First-principles data

Hg2MgS3 (Cmc21, #36) by r2SCAN + SOC → SOC-induced valence-band spin splitting 0.00 meV, valence-band spin-splitting strength αv 0.05 eV Å, conduction-band spin splitting Δc 0.00 meV, conduction-band spin-splitting coefficient α 0.05 eV Å
Ag2RbPSe2S2 (C2, #5) by r2SCAN + SOC → SOC-induced valence-band spin splitting 0.00 meV, valence-band spin-splitting strength αv 0.09 eV Å, conduction-band spin splitting Δc 0.00 meV, conduction-band spin-splitting coefficient α 0.06 eV Å
InZn2Ca4 (R-3m, #166) by r²SCAN → DOS(EF) 0.70 per eV per atom
LaRhSn3 (I4mm), neutral La vacancy, 25-atom cell by HSE → N(E) within ~0.4 eV of EF 0.308 states/eV per atom
InSe(0001) [P63/mmc] deposited on NaTmS2(0001) by r2SCAN+rVV10 → work of separation W_sep 0.30 J/m^2, shortest film–substrate distance 3.18 Å, dipole-induced potential shift at the interface 0.85 eV
MoSeS (P-3m1) by HSE06 + SOC → undoped Seebeck coefficient at 600 K -232 μV K⁻¹, undoped Seebeck coefficient at 900 K -155 μV K⁻¹
BiTeO4 (C2/c, #15) by r²SCAN → number of electrons in occupied 6s states per Bi atom 1.7, band center ε_6s − EF of occupied Bi states -10.21 eV, number of electrons in occupied 6p states per Bi atom 1.4, band center ε_6p − EF of occupied Bi states -5.51 eV, number of electrons in occupied 5s states per Te atom 1.2, band center ε_5s − EF of occupied Te states -9.96 eV
ordered Hf0.5Zr0.5N (R-3m, #166) by r²SCAN → ħω_p 7.79 eV, RMS Fermi velocity 9.38 ×10⁵ m/s, ρ·λ 7.95 ×10⁻¹⁶ Ω m², ωp,min 7.07 eV, largest principal plasma frequency 8.13 eV, ρ0λ along the best axis 7.49 ×10⁻¹⁶ Ω m²
HfZnLi2O4 (I-4m2, #119) by r²SCAN → ab-plane effective electron mass 0.42 m0, c-axis electron effective mass 47 m0
tetragonal GeO2(100) deposited on LiNbO3(11-20) by r2SCAN+rVV10 → work of separation W_sep 2.41 J/m^2, shortest film–substrate distance 1.81 Å, dipole-induced potential shift at the interface 2.24 eV
Hf2TiS6 (C2/m) by rVV10 (remark: doubtful) → lowest zone-centre optic mode frequency (negative when imaginary) -82.46 cm-1
Ga4AlP2Bi2Sb (Cm, #8) by r²SCAN → average distance between Sb and its 4 nearest neighbours 2.634 Å, average distance between Bi and its 4 nearest neighbours 2.695 Å
Pt2Pd3Mn3 (Cmmm, #65) by r²SCAN → average volume per atom 15 Å^3/atom
ZnZr3Hf3Sb2 (P-62m, #189) by r²SCAN → PDOS(EF) of hafnium 5d orbitals per eV per atom of Hf 0.53, PDOS(EF) of zirconium 4d orbitals per eV per atom of Zr 0.65, PDOS(EF) of zinc 3d orbitals per eV per atom of Zn 0.030, PDOS(EF) of antimony 5s orbitals per eV per atom of Sb 0.005, PDOS(EF) of antimony 5p orbitals per eV per atom of Sb 0.054
SnBa4P4 (P42/nmc, #137) by r2SCAN+rVV10 → DOS effective mass md* of the conduction band 1.3 m0, effective conduction band density of states (300 K) 3.6e+19 cm^-3, energy difference between the first and second conduction bands 0.48 eV, mh* 1.2 m0, mdh* 2.1 m0, effective density of states for holes at room temperature 7.5e+19 cm^-3
trigonal BaSi2 by r²SCAN → average volume per atom 25 Å^3/atom [observed: volume = 25.20 Å³/atom (diffraction)]
PtRb2TeSe (Imm2, #44) by r²SCAN → bandgap (r2SCAN, SOC not included) 1.21 eV
In3NiSc8 (P63mc, #186) by r²SCAN → NN Sc–Ni separation 2.51 Å, NN Sc–In separation 2.91 Å
MgAgCl3 (R-3), (11-20) surface, 13.0 Å film by HSEsol → CBM depth below vacuum 3.7 eV
Na2PtO6H6 (P-3, #147) by r2SCAN+rVV10 → Pugh's ductility index (B/G) 1.67, vl 3.99 km s⁻¹, transverse acoustic velocity 2.30 km s⁻¹, mean sound velocity vm 2.56 km s⁻¹, TD 370 K, κ_min 1.1 W m-1 K-1
SnI4O12 (P-1, #2) by r2SCAN+rVV10 → bulk modulus 42 GPa
C32H28Cl4CuN6O2 (P-1, #2) by r2SCAN+rVV10 → effective mass of electrons 17.00 m0
Rh6ScSiAs3 (P-6m2, #187) by r²SCAN → bulk modulus 208 GPa
AuKRbAs (Ama2, #40) by r²SCAN → average volume per atom 31 Å^3/atom